Calculated properties

## C3Ta2Y2 [C2/m], (001) surface plane, 16.3 Å film
HSE06 results
calculated bandgap: 0.00 eV

## SrCu2(BO3)2 [I4/mcm], (001) surface, ending in half a plane of Sr over Cu2B2O6, from the bulk band edges
r²SCAN results
CBM depth below vacuum: 1.68 eV

## tetragonal dichromium boride
HSE06 results
volume per atom: 9.0 Å3/atom
experiment: volume = 9.67 Å³/atom (diffraction)

## Al3As2GaPSb [Pm]
LAK results
ΔH_f: -0.46 eV atom⁻¹

## Mg2SbN [R-3m]
r²SCAN results
principal component of the electric field gradient at the magnesium site: 1.79 ×10²¹ V/m²
EFG asymmetry (Mg): 0.00
Mg quadrupolar coupling magnitude: 8.61 MHz
highest-frequency Mg NQR line: 2.58 MHz
principal component of the electric field gradient at the antimony site: -52.9 ×10²¹ V/m²
EFG asymmetry (Sb): 0.00

## GaIn3N4 [Cm], holes
r2SCAN with spin–orbit coupling results
remark: The undoped crystal's own electrons and holes change the coefficient by 10 μV/K or more up to 10¹⁹ per cm³ at 600 K and up to 10²⁰ at 900 K, and the second set's often at heavier doping and lower temperature too. Those values, of which some even have their sign reversed, hang on the gap, and on giving electrons and holes the same relaxation time. r2SCAN usually makes a gap too narrow. HSE06 gives these bands a gap of 1.02 eV
maximum PF/τ at room temperature: 12 ×10¹⁰ W/(m K² s)
maximum PF/τ at 600 K: 35 ×10¹⁰ W/(m K² s)
maximum PF/τ at 900 K: 58 ×10¹⁰ W/(m K² s)

## RbPbScF6 [Imma]
r²SCAN results
hole effective mass along the b axis: 1.0 mₑ
effective hole mass along the crystallographic c axis: 7.4 mₑ
a-axis hole effective mass: 14 mₑ

## Ge4Ir2ScY [Immm]
r²SCAN results
remark: metallic, and in good metals electrons carry most of the heat
K/μ: 2.41
longitudinal sound velocity: 4.83 km/s
speed of sound (transverse waves): 2.50 km/s
average speed of sound: 2.79 km/s
Debye temp.: 316 K
κ_min: 0.79 W/(m·K)

## wurtzite-stannite Cu2CdGeS4 [Pmn21], electrons
HSE06 with spin–orbit coupling results
Seebeck coefficient S at room temperature and doping concentration 1e+18 cm⁻³: -279 μV/K
Seebeck coefficient S at room temperature and doping concentration 1e+19 cm⁻³: -112 μV/K
Seebeck coefficient S at room temperature and doping concentration 1e+20 cm⁻³: -30 μV/K

## LiSi2Th2 [P4/mbm]
r²SCAN results
real dielectric function ε_1(633 nm): 6.1
imaginary permittivity ε″ at 633 nm: 25

## V3Si/AlP(001) interface
r2SCAN with HSE06 band edges results
remark: this method failed a lab check: a barrier's change between two contacts on one III–V crystal; this method failed a lab check: a barrier's change between two nitrides or other such compounds on Si or Ge
Φ_Bn: 0.69 eV
Φ_Bp: 1.57 eV

## Ni2Se3S [C2/m]
rev-vdW-DF2 results
calculated bandgap: 0.00 eV

## IrOTi3 [Cmcm]
r²SCAN results
ΔH_f: -1.61 eV atom⁻¹

## BO9P2PbZn [P-1]
HSE06 results
highest O on-site moment magnitude within atom-centered spheres: 0.60 μB

## Mg4N12P6Se [I-43m], electrons
r2SCAN with spin–orbit coupling results
Seebeck coefficient S at T = 900 K and doping concentration 1e+18 cm⁻³: -542 μV/K
Seebeck coefficient S at T = 900 K and doping concentration 1e+19 cm⁻³: -345 μV/K
Seebeck coefficient S at T = 900 K and doping concentration 1e+20 cm⁻³: -164 μV/K

## Bi2CmO4Br [P4/mmm]
r²SCAN results
m_e*: 0.28 mₑ

## GeTi2 [I4/mcm]
MACE-MPA-0 (machine-learned potential) results
volume per atom: 16.0 Å3/atom

## DyNbO4 [I41/a]
r²SCAN results
remark: 4f moments left out
magnetic moment: 0.00 Bohr magnetons per atom

## rhombohedral perovskite AlBiO3, +2.4% uniaxial strain along [11-20], other dimensions held
PBEsol results
E_strain: 5.394 meV/atom
σ_uniaxial (tensile > 0): 6.882 GPa

## O8PbPt2Zn2 [Pnnm]
r²SCAN results
crystal density: 9.35 g/cc
energy relative to competing phases: 53 meV/atom
cohesive energy (E_coh): 4.08 eV atom⁻¹

## vanadium(II) oxide (VO) [P-62m]
r²SCAN results
remark: doubtful: the run may have ended in a false, metastable or unconverged electronic or spin state
magnetic moment: 0.51 Bohr magnetons per atom

## AgS3SnY [Pnma]
r²SCAN results
Ag–S nearest-neighbor distance: 2.53 Å
Sn–S nearest-neighbor distance: 2.61 Å
Y–S nearest-neighbor distance: 2.74 Å

## Cu3ZrSe3 [P-1]
r2SCAN+rVV10 results
magnetic moment: 0.00 Bohr magnetons per atom

## BaYMn2O5 [P4/mmm]
r2SCAN+U results
Ba 5p orbital occupancy per atom: 5.9
normalized first moment of the occupied Ba 5p projected density of states about E_F: -12.82 eV
Y 4d orbital occupancy per atom: 1.2
normalized first moment of the occupied Y 4d projected density of states about E_F: -4.80 eV
Mn 3d orbital occupancy per atom: 5.1
normalized first moment of the occupied Mn 3d projected density of states about E_F: -4.03 eV

## alpha-manganese monotelluride
r2SCAN+rVV10 shifted to the HSE06 gap results
long-wavelength refractive index: 3.32
electronic part of the relative permittivity (ε_el): 11.0
n at 589 nm: 4.16
long-wavelength Δn: 0.037
birefringence (λ = 589 nm): 0.052
photon energy at which the direct absorption coefficient reaches 1 μm⁻¹: 2.17 eV
experiment: refractive index = 3.26 (at 589 nm), electronic permittivity = 11.5 (hexagonal, single crystal, 300 K, unpolarised light, Kramers-Kronig of IR reflectance)

## Cl2CuFTl [I4/mcm]
r²SCAN results
unsigned on-site spin magnetic moment (Cu, w/ SOC): 0.61 μB

## LaMgZn [P-6m2]
r²SCAN results
La-5d N(E_F) per eV per La atom: 1.34
La-4f N(E_F) per eV per La atom: 0.14
Zn-3d N(E_F) per eV per Zn atom: 0.009

## Gd2NbO7Sc [Imma]
HSE06 results
calculated bandgap: 4.14 eV

## FPrS [P4/nmm], at 300 K
r²SCAN results
50% thermal conductivity accumulation frequency: 68 1/cm
90% thermal conductivity accumulation frequency: 163 1/cm

## In5Al3PSb7 [Pm], Bi substituting for Sb (site 4 of 7), 1 in 14
PBEsol results
calculated E_gap (HOMO-LUMO): 0.000 eV

## Mn2Si [I4/mmm]
r²SCAN results
CIE 1976 lightness: 77
CIELAB a* (+ red, − green): 3
b*: -2
C*: 4

## MnSSe4Zn4 [Imm2], at 300 K
r²SCAN results
size of cubic forces relative to harmonic forces in per cent for classical thermal motion: 22
percentage of the inverse lifetime of heat-carrying phonons due to four-phonon collisions: 14
Wigner coherence term as a percentage of total κ_L: 2